Calculations on C2 Ca1 O6 Sr1 (No. 148) with PBEsol ΔSCF, scaled to measurement (remark: in a strongly distorted host) yield an estimated energy of Ce³⁺'s lowest 4f-5d absorption of 3.84 eV.
Calculations on Sr2ZnSbO6 (Fm-3m) with G₀W₀@r²SCAN yield a narrowing of the bands at the Fermi level by G0W0 from r2SCAN of 10 %, an occupied bandwidth by G0W0 from r2SCAN of 6.42 eV and a quasiparticle weight Z at the Fermi level by G0W0 from r2SCAN of 0.49.
Calculations on C21H18Si (No. 2) with HSE yield a calculated least direct gap of 4.98 eV and a calculated band gap with spin-orbit coupling of 4.98 eV.
Calculations on the P(Ge)–P(Ge) complex in zinc-blende SiGe (an ordered alloy) with r²SCAN (remark: P_Ge–P_Ge can rearrange into a lower defect) yield a binding energy (positive if they attract) (P_Ge(+1) + P_Ge(+1) → P_Ge–P_Ge(+2)) of -0.32 eV.
Calculations on BaMg2As2(0001) on Ga2AsP(100) [zincblende (110)] with r²SCAN+rVV10 yield a work of separation of 0.90 J/m², a shortest distance across of 2.46 Å and an interface dipole of -1.40 eV.
With r²SCAN, we obtain for RbSb2O4(PO4) (C2/c) a mean electron mass of 0.50 m_e.
Calculations on Ba3 Ga4 Zn1 (No. 59) with r²SCAN yield a plasma frequency of 1.91 eV, a rms Fermi velocity of 3.33 ×10⁵ m/s, a resistivity times mean free path of 54.0 ×10⁻¹⁶ Ω m², a lowest plasma frequency of 0.98 eV, a highest plasma frequency of 2.92 eV and a resistivity times mean free path along best axis of 30.7 ×10⁻¹⁶ Ω m².
With r²SCAN+rVV10, we obtain for NiS(10-11) on PbF4(001) a shortest distance across of 1.80 Å and an interface dipole of -2.99 eV.
Calculations on Al2 Ni1 O6 Te1 (No. 15) with r²SCAN+U yield a net moment of 0.00 μB/atom.
Calculations on P63/mcm Zr5Si3(0001) on P42/nmc Zn3P2(101) with r²SCAN+rVV10 with HSE06 band edges (remark: this method failed a lab check: a barrier's change between two metals on one substrate) yield an electron barrier of 0.297 eV and a hole barrier of 0.874 eV.
Calculations on Mn3NiP4 (Pm) with r²SCAN (remark: metallic, and in good metals electrons carry most of the heat) yield a bulk over shear modulus of 1.03, a longitudinal sound speed of 6.60 km/s, a transverse sound speed of 4.29 km/s, a mean sound speed of 4.71 km/s, a Debye temperature of 609 K and a minimum lattice thermal conductivity of 1.6 W/(m K).
With r²SCAN, we obtain for Ni2 Si1 Tm6 (No. 71) a density of 9.41 g/cm³ and a states at Fermi level of 0.79 per eV per atom.